First-principles data

| Formula | Symmetry | System | Method | Volume [Å³/atom] | experimental value |
|---|---|---|---|---|---|
| NaF3 (sodium fluoride) | P-3, no. 147 | - | r2SCAN | 12.4 | - |
| K5GaSn2 intermetallic | P21/m, no. 11 | - | r2SCAN | 42.4 | - |
| CoB (cobalt boride) | Cmcm, no. 63 | - | r2SCAN | 7.6 | CoB (Pnma): volume 7.86 Å³/atom (diffraction) |
| Cu2GaGe | P21 | - | r2SCAN | 14.8 | - |
| ordered Ba0.5Ca0.5ZnCd | P-3m1, no. 164 | - | PET-OMat-S (machine-learned potential) | 28.1 | - |
| YCrMoO6 (yttrium chromium molybdenum oxide) | P-31c, no. 163 | - | r2SCAN+U | 12.1 | - |
| 1T-VSe2 | P-3m1 | -1% uniaxial strain along [0001] | HSE06+D3(BJ) | 18.8 | - |
| MgCu2HfTe4 | I-42m | - | WC | 29.2 | - |
| C8H10Cd2N4O10S | P-1, no. 2 | - | r2SCAN+rVV10 | 10.5 | - |
| GaAlNSb | Cm, no. 8 | Cm ordering, 50% unlike pairs | r2SCAN | 18.4 | - |
| Ba2Pd4Ge3Sb | P-4m2 | - | r2SCAN | 22.0 | - |
| Ti2Co2Cu2PbAl | P-4m2, no. 115 | - | PBEsol | 13.6 | - |
| Mg3Zr2In3 intermetallic | Pmmm, no. 47 | - | r2SCAN | 21.4 | - |
| H2InI5 | P1, no. 1 | - | HSE06+D3(BJ) | 33.9 | - |
| Ta7W5 intermetallic | P4/mmm, no. 123 | - | r2SCAN | 17.0 | - |
| reedmergnerite (NaSi3BO8) | - | - | HSE06 | 11.5 | volume 11.33 Å³/atom (diffraction) |
| La4Ga6O15 (lanthanum gallium oxide) | Ima2, no. 46 | - | r2SCAN | 13.6 | volume 13.54 Å³/atom (293 K, diffraction) |
| Pd5S2 (palladium sulfide) | C2/c, no. 15 | - | r2SCAN | 15.2 | - |
| AgCrSnSe4 (silver chromium tin selenide) | Imma, no. 74 | - | r2SCAN | 23.9 | - |
| CsRh(SeO4)2 | P-3, no. 147 | - | r2SCAN | 16.3 | - |
| CeNp3O8 (cerium neptunium oxide) | Cmmm, no. 65 | - | r2SCAN | 13.3 | - |
| Na2WO4 (sodium tungsten oxide) | Fddd, no. 70 | - | r2SCAN | 15.1 | Na2WO4 (Fd-3m): volume 13.59 Å³/atom (298 K, diffraction) |
| CaBi2O6 (calcium bismuth oxide) | P-31m, no. 162 | ε_biax = +1% in the (10-10) plane | HSE06 | 14.9 | - |
| Nb3Ru | Cmcm | - | PBEsol | 16.3 | - |